First-principles data

formula; symmetry; system; expt.; method; result
monoclinic RhIr5Si4; #12; -; -; HSE06; frequency of the lowest Γ-point optical mode (negative values denote imaginary frequencies) 84.45 cm⁻¹
hexagonal CuKTe; #194; -; -; r2SCAN+rVV10 shifted to the HSE06 gap; "computed blueshift of the absorption onset from the bandgap 0.02 eV; E_onset (direct absorption, α = 10/μm) 2.37 eV; direct optical absorption coefficient α at λ = 589 nm 4.3 per μm; ideal solar cell efficiency for a 0.5 μm thick absorber with direct absorption only 26.8 %"
orthorhombic magnesium azide; #70; -; -; r2SCAN with independent particles and HSE06's gap, at long wavelengths; "IPA birefringence Δn(0) in the static limit 0.582; long-wavelength refractive index (IPA) 1.59"
rhombohedral Ga2Ni15Y2; #166; -; -; r²SCAN; "magnetisation μ_0M 0.30 T; spin polarisation at the Fermi level -49 %"
hexagonal sodium bismuthide; #194; -; Na3Bi (6-layer polytype, P63/mmc): band gap 0.07 eV (film, 3 layers, 4.5 K, scanning tunnelling spectroscopy); GW (G0W0@HSE06); "computed smallest direct band-gap energy E_g,dir 0.55 eV; Z(VBM) 0.68; quasiparticle residue at the bottom of the conduction band 0.71"
hexagonal Au2ScMg; #194; neutral antisite Mg on the Sc sublattice (Mg_Sc), 32-atom cell; -; r²SCAN; "average outward relaxation of the first-neighbor shell around the defect 0.016 Å; maximum displacement of a host atom from its unrelaxed position 0.028 Å"
rhombohedral CdNa3Cs3Br8; #166; -; -; r2SCAN+rVV10; "modulus of the sodium nuclear quadrupole coupling e²Qq/h 0.752 MHz; highest NQR transition frequency for Na 0.376 MHz; cadmium electric field gradient (V_zz) 1.38 ×10²¹ V/m²; EFG asymmetry (Cd) 0.00"
tetragonal Sn3Pt4Sr2Sb; #115; -; -; r²SCAN; "ω_p 4.42 eV; root-mean-square Fermi velocity 6.27 ×10⁵ m/s; ρ_0λ product 16.6 ×10⁻¹⁶ Ω m²; minimum plasma frequency 2.16 eV; largest principal plasma frequency 5.20 eV; resistivity scaling figure of merit ρλ for the best axis 11.9 ×10⁻¹⁶ Ω m²"
ScAg6Zn8; R-3; -; -; r²SCAN; "volume-specific absorption cross-section σ_abs/V of a small sphere in H₂O (400–700 nm) 13 μm²/μm³; volume-specific absorption cross-section σ_abs/V of a small sphere in H₂O (700–1350 nm) 2.6 μm²/μm³"
tetragonal AuCu2PSe4; #121; -; -; HSE06; "computed smallest direct band-gap energy E_g,dir 0.74 eV; computed band gap including spin-orbit coupling 0.70 eV; computed direct band gap with SOC 0.70 eV"
monoclinic LaSeO3F; #14; -; -; r²SCAN; "shortest Se–O distance 1.68 Å; shortest La–F distance 2.39 Å; shortest La–O distance 2.46 Å"
orthorhombic TiAsS; #71; -; -; r²SCAN; "CIELAB lightness L* 77; a* 2; CIELAB yellow-blue coordinate b* -2; C*_ab 3"